First-principles data

With r2SCAN+U, we obtain for chromium oxyhydroxide (#160) a volume of 8.7 Å³/atom. In the lab, it shows a volume of 8.56 Å³/atom (300 K, diffraction).

Calculations on Ni₃Sb₄Th₃ (#220) with DFT (r2SCAN) yield a magnetic moment of 0.00 μB/atom.

Calculations on ordered Hg₀.₅Cd₀.₅Se (#156) (sheared by +4.5% between the [1-100] and [0001] axes) with DFT (PBEsol) yield a mean distance to the nearest neighbour of 2.646 Å, a shortest distance from Cd to its first shell of neighbours of 2.639 Å and a longest distance from Cd to its first shell of neighbours of 2.653 Å.

Calculations on Mg3Pd (Fm-3m) with DFT (r2SCAN) yield a density of 4.14 g/cm³, an energy above competing phases of 59 meV/atom, a cohesive energy of 2.67 eV/atom and a states at Fermi level of 0.32 per eV per atom.

With HSE06@PBE, we obtain for B1 rubidium iodide a computed smallest direct gap of 4.835 eV. Experiment gives it a band gap of 6.1 eV (rocksalt).

With DFT (PBEsol), we obtain for CuAl3 (P4/mmm) (remark: without LO-TO splitting) a highest zone-center phonon of 289 cm-1.

Calculations on PtSiTi (#62) with DFT (r2SCAN) yield a volume of 14.8 Å³/atom.

Calculations on DyGa₃Pd₂ (#191) with DFT (r2SCAN) (remark: 4f moments left out) yield a magnetic moment of 0.00 μB/atom.